Calculated properties

Mg7SiN6 (Ibam) by r2SCAN -> bulk modulus 130 GPa
Sc2HfTiP4 (P2/m) by r2SCAN -> bulk modulus 122 GPa
γ-In2S3 (P-3m1) by r2SCAN+rVV10 -> bulk modulus 41 GPa [experiment: In2S3 (I41/amd): bulk modulus = 63 GPa (powder, high-pressure X-ray diffraction)]
BaIn2O4 (P21/m) by HSE06 -> bulk modulus 110 GPa
Mg2Cu3Zn (P-3m1) by r2SCAN+rVV10 -> bulk modulus 95 GPa
MnCoGa (P-3m1) by r2SCAN -> bulk modulus 129 GPa
GaRh2Se4 (Fd-3m) by r2SCAN -> bulk modulus 79 GPa
ReO3-type ScF3 by r2SCAN -> bulk modulus 101 GPa [experiment: bulk modulus = 60 GPa (powder, high-pressure diffraction in silicone oil)]
V2Mn3Ge (Immm) by r2SCAN -> bulk modulus 110 GPa
CsMgF3 (Pm-3m), started as I4/mcm by AFQMC -> bulk modulus 73 GPa
post-perovskite NaCoF3 by r2SCAN+U -> bulk modulus 71 GPa
ScTaCo4 (F-43m) by r2SCAN -> bulk modulus 185 GPa
ScOs3B4 (Cmcm) by r2SCAN -> bulk modulus 307 GPa
La3Mg2Ga9 (Immm) by r2SCAN -> bulk modulus 67 GPa
HfMoSb4 (Cm) by r2SCAN -> bulk modulus 97 GPa
Ca4RhZn (C2/c) by r2SCAN -> bulk modulus 29 GPa
SrFeAgP (P4/nmm) by r2SCAN -> bulk modulus 58 GPa
Mg2Zn3Al (R-3m) by PBEsol -> bulk modulus 68 GPa
SrLaSi2 (Pmc2_1) by PBEsol -> bulk modulus 60 GPa
Ba2AuAs (Fm-3m) by r2SCAN+rVV10 -> bulk modulus 42 GPa
Hf2CBi (P6_3/mmc) by PBEsol -> bulk modulus 140 GPa
Cs4HgP2 (R-3m) by PBEsol -> bulk modulus 14 GPa
Ba2Ca2Sb2Se (I4/mmm) by r2SCAN+rVV10 -> bulk modulus 37 GPa
Ag6ZnAl (P-6m2) by r2SCAN -> bulk modulus 107 GPa
PdPtAl2 (P2_1) by r2SCAN -> bulk modulus 185 GPa
Rb3Zr2P5S18 (Cc) by r2SCAN+rVV10 -> bulk modulus 15 GPa
K4CaU3O12 (Im-3m) by r2SCAN -> bulk modulus 106 GPa
PtGe2 (Pnnm) by r2SCAN -> bulk modulus 126 GPa
Y2Ni3AuGa4 (P-4m2) by r2SCAN -> bulk modulus 119 GPa
Li2Ge2TeSe2 (R-3m) by r2SCAN+rVV10 -> bulk modulus 50 GPa
TaNb2WSe8 (Imm2) by r2SCAN+rVV10 -> bulk modulus 47 GPa
Ni2ZrTi (P-1), 4 + 4 superlattice by EAM (force field) (remark: doubtful: it relaxed to a cell whose proportions differ from the given one's by over 8%) -> bulk modulus 123 GPa